Simulation summary

Crystal, Symmetry, Case, Theory, Mean lattice thermal conductivity at 300 K by the Boltzmann equation in HSE06 [W/(m K)], Lattice thermal conductivity in its worst direction at 300 K by the Boltzmann equation in HSE06 [W/(m K)], Ratio of the best direction's lattice thermal conductivity to the worst's at 300 K by the Boltzmann equation in HSE06, "Mean width of the phonons, as a share of their frequency, at 300 K by the Boltzmann equation in HSE06 [%]", Share of the lattice thermal conductivity that is tunnelling between modes at 300 K by the Boltzmann equation in HSE06 [%], expt.
rutile germanium dioxide, -, temperature: 300, Boltzmann equation in the hybrid HSE06, 46.48, 38.30, 1.64, 0.90, 1.00, "GeO2 (P42/mnm): thermal conductivity = 52.9 W/(m K) (film, 1100 nm, along c, 300 K, time-domain thermoreflectance)"
AlSiCN, P3m1, temperature: 300, Boltzmann equation in the hybrid HSE06, 308.05, 243.22, 1.40, 0.18, 0.02, -